Computed values

## K2Cd(SeO4)2·2H2O (No. 2)
r²SCAN+rVV10 results
density ρ: 3.52 g/cc
energy relative to competing phases: -12 meV per atom
cohesive energy of the solid: 3.72 eV per atom

## CoAl2O4 (cobalt aluminate) (No. 227), (001)-plane biaxial strain: +3.6%, cell clamped out of plane
DFT-HSE06 results
calculated minimum direct energy gap: 5.113 eV
largest on-site spin moment: 2.545 Bohr magnetons
experimental value: CoAl2O4 (Fd-3m): band gap = 3.9 eV (powder, nanostructure, diffuse reflectance); unstrained CoAl2O4 (spinel, Fd-3m): ordered moment = 1.9 μB (for Co, collinear, along [001])

## Na6Si2O7 (C2)
a learned potential, on a structure that the potential relaxed and DFT didn't results
volume after relaxation with a machine-learning interatomic potential instead of DFT: 12.61 Å³/atom
E_f (MLIP energy and geometry, not DFT-relaxed): -2.436 eV per atom
MLP-predicted formation energy with respect to competing phases for a structure relaxed by the MLP only, without DFT: 63 meV per atom
experimental value: Na6Si2O7 (phase not stated): formation enthalpy = -3632 kJ/mol (298 K)

## hexagonal close-packed magnesium, (11-20) plane strained biaxially by -2.4%
DFT-PBEsol results
lowest zone-centre optic mode frequency (negative when imaginary): 127.6 cm^-1